Calculated properties

HSE predicts that C9H15N3O (P-1) has a calculated least direct gap of 4.85 eV and a calculated band gap with spin-orbit coupling of 4.76 eV.
HSE predicts that NaCl-type YbSe has a calculated least direct gap of 1.10 eV, a calculated band gap with spin-orbit coupling of 0.31 eV and a calculated least direct gap with spin-orbit coupling of 0.51 eV. Experimentally, YbSe (Fm-3m) has a band gap of 1.35 eV (lower end of a quoted experimental range).
HSE gives CaGeI4 (C2/m) a calculated least direct gap of 3.15 eV, a calculated band gap with spin-orbit coupling of 2.90 eV and a calculated least direct gap with spin-orbit coupling of 3.00 eV.
HSE predicts that Li4AlCrO6 (C2) has a calculated least direct gap of 2.06 eV.